Compound, Symmetry, Case, experiment, Method, Volume [Å^3/atom]
rock-salt TiN, Fm-3m, -, volume 9.51 Å³/atom (diffraction), "MACE-MPA-0 (a learned potential that was trained on PBE), at its own relaxed structure and not DFT's", 9.5
Ca3MgGa16, Pm, -, -, SevenNet-l3i5 (machine-learned potential), 20.7
InBNP, "R3m, No. 160", at 15 GPa, -, r2SCAN meta-GGA, 12.7
Eu(NH3)2Br2, "C2/m, No. 12", -, -, r2SCAN+rVV10, 16.5
CoGa2O4, "Imma, No. 74", -, -, optB86b-vdW, 10.3
RhNi3Cu4, "I4/mmm, No. 139", -, -, r2SCAN meta-GGA, 11.4
Mg2IrGe2, "C2/m, No. 12", -, -, r2SCAN meta-GGA, 17.9
Pt2PbGe2, P63/mmc, -, -, r2SCAN meta-GGA, 19.8
Zr3Rh2Cu, "P4/mmm, No. 123", -, -, r2SCAN meta-GGA, 17.5
ErPtSn, "P-62m, No. 189", -, -, r2SCAN meta-GGA, 21.1
HfCoP, P-6m2, -, -, MS-B86bl, 14.1
PuTcF7, "P21, No. 4", -, -, r2SCAN+U, 15.7
CuAuLi8, "I41/a, No. 88", -, -, r2SCAN meta-GGA, 16.0
La2Bi7O14, "P1, No. 1", -, -, r2SCAN meta-GGA, 18.0
Mn6OF11, "C2, No. 5", -, -, r2SCAN+U, 12.8
alpha-BeH2, Ibam, -, volume 8.09 Å³/atom (diffraction), r2SCAN meta-GGA, 7.8
Y6RhPt5, Immm, -, -, r2SCAN meta-GGA, 20.9
La3AuN3, "P4/mmm, No. 123", -, -, DFT (PBEsol), 17.9
SrCa2N2, "P-3m1, No. 164", -, -, DFT (PBEsol), 18.1
Ga5RuO4, C2/m, -, -, r2SCAN meta-GGA, 12.1
KAuPSe2S, "C2/m, No. 12", -, -, r2SCAN+rVV10, 25.9
Na2HoPuTe4, "P2/m, No. 10", -, -, r2SCAN+rVV10, 31.6
LaZn2PN4, "I-42m, No. 121", -, -, r2SCAN meta-GGA, 11.9
TlCeVCl6, "P-31c, No. 163", -, -, r2SCAN+U+rVV10, 30.3
Ba2AuAs, "Fm-3m, No. 225", -, -, HSE06 hybrid DFT, 31.9
Y6Ga6SeS2, C2/m, -, -, PET-MAD-S 1.6 (machine-learned potential), 21.6
NaLiMgS2, "I-4m2, No. 119", -, -, PET-OMAD-S (machine-learned potential), 20.1
Cs4NaCe3Se8, "R-3m, No. 166", -, -, r2SCAN+rVV10, 33.6
In3Ag2Co2Sb3, "P3m1, No. 156", -, -, vdW-DF2, 25.9
La3Au5, "Fdd2, No. 43", -, -, r2SCAN meta-GGA, 25.3
AcBi3S6, "P21/m, No. 11", -, -, r2SCAN meta-GGA, 26.6
ordered RbI0.8Br0.2, "I4/mmm, No. 139", -, -, r2SCAN+rVV10, 47.1